Calculated properties

| Crystal | Symmetry | Case | Method | Result | experiment |
|---|---|---|---|---|---|
| Hf2SnS4TeSe | Cm | - | HSE06+D3(BJ) | calculated direct gap E<sub>g</sub>,dir 1.201 eV | - |
| KS<sub>2</sub>Tl | P-6m2 | - | HSE | calculated direct gap E<sub>g</sub>,dir 2.635 eV | - |
| ordered Mg<sub>0.4</sub>Hg<sub>0.6</sub>Se<sub>0.6</sub>Te<sub>0.4</sub> | R3m | (0001) biaxial strain, ε = +1.5% | B3PW91 | calculated direct gap E<sub>g</sub>,dir 0.326 eV | - |
| Cu<sub>2</sub>GeMgSe<sub>4</sub> | I-42m | under uniaxial strain of +3% in the [001] direction | HSE | calculated direct gap E<sub>g</sub>,dir 1.239 eV; strain energy E<sub>s</sub> 2.573 meV/atom; uniaxial stress (tension positive) 1.291 GPa | - |
| SrHfO3 | Cmcm | -2% biaxial strain in the (001) plane | TPSSh | calculated direct gap E<sub>g</sub>,dir 4.832 eV | SrHfO3 (Pnma): band gap 6.1 eV (film, spectroscopic ellipsometry) |
| Ba<sub>4</sub>Ge<sub>3</sub>HfO<sub>12</sub> | P4/mmm | - | GGA-PBEsol | calculated direct gap E<sub>g</sub>,dir 1.600 eV | - |
| GaSSbSe<sub>2</sub> | R3m | - | HSE06+D3 | calculated direct gap E<sub>g</sub>,dir 1.400 eV | - |
| Mg<sub>6</sub>O<sub>3</sub>SSe<sub>2</sub> | P1 | (100) biaxial strain, ε = +1% | DD-RSH-CAM | calculated direct gap E<sub>g</sub>,dir 3.606 eV | - |